compound, space group, system, theory, V/N [Å³/atom], lab value
YVS₄, "P-1, #2", at 3 GPa, LDA, 20.4, -
VPbO₂, "R-3m, #166", -1% uniaxial strain along [11-20], PBEsol, 14.2, -
Li₂ZnS₂, "P3m1, #156", -, r2SCAN, 16.5, -
TlAl(CO₃)₂, "R-3, #148", -, r2SCAN, 12.1, -
Sr2NbN3, Cmc21, -, r2SCAN, 18.8, -
NaAgCdSe₂, "P2/m, #10", -, r2SCAN, 24.1, -
TiCl2Br2, P2/c, -, r2SCAN+D3(BJ), 27.1, -
ThCu₅Sb₂, "P2₁/m, #11", no spin, r2SCAN+rVV10, 17.6, -
Fe₅Ni₄, "I4/mmm, #139", -, r2SCAN, 11.2, -
Hf₄CO₃, "P4/mmm, #123", -, LAK, 12.1, -
Tb₇IrBr₁₂, "R-3, #148", -, r2SCAN+rVV10, 31.2, -
Ba₆Ni₅O₁₅, "R32, #155", -, r2SCAN, 13.9, -
SrPtP₂, "Cmcm, #63", -, r2SCAN, 20.8, -
Nb₄ZrB₆, "Cmmm, #65", -, r2SCAN, 11.1, -
ZrRu₃Si₂, "P6/mmm, #191", -, HSE06, 15.0, -
LiCdBiF₆, "P3, #143", -, r2SCAN+D3(BJ)+SOC, 11.7, -
Ce₂LiCuO₂S₂, "P2₁/m, #11", -, SevenNet-l3i5 (machine-learned potential), 16.6, -
In2SnSi3O11, P1, -, HSE06+D3(BJ), 13.8, -
TlCu₃O₂, "P2, #3", -, HSE06, 16.6, -
MnGa₂Si₃, "P2, #3", -, r2SCAN, 15.5, -
PtCo₃, "Pm-3m, #221", -2.4% biaxial strain in the (110) plane, PBEsol, 11.4, -
Y₃IrSn₂, "Pnma, #62", -, r2SCAN, 26.2, -
TbInS2, C2/m, -, PET-OMat-S (machine-learned potential), 26.2, -
TlUS₃, "Pm-3m, #221", -, r2SCAN+rVV10, 27.5, -
HfAgSiAs, "P4/nmm, #129", -, LDA, 16.8, -
WC-type RuB, -, -, PET-OMAD-S (machine-learned potential), 9.9, -
MgSnTe₂, "R-3m, #166", at 2 GPa, LDA, 27.3, -
La₃Pt₈Sb, "R3m, #160", -, r2SCAN, 20.2, -
Hf₃₁WO₆₄, "P-42m, #111", -, r2SCAN, 11.1, -
V₁₂IrSn₃, "Pmmm, #47", -, r2SCAN, 14.8, -
LaSbO4, I41/a, -, PBEsol, 14.1, -
C₆H₈ClNO, "P2₁/c, #14", -, r2SCAN+rVV10, 9.5, "volume 9.85 Å³/atom (173 K, diffraction)"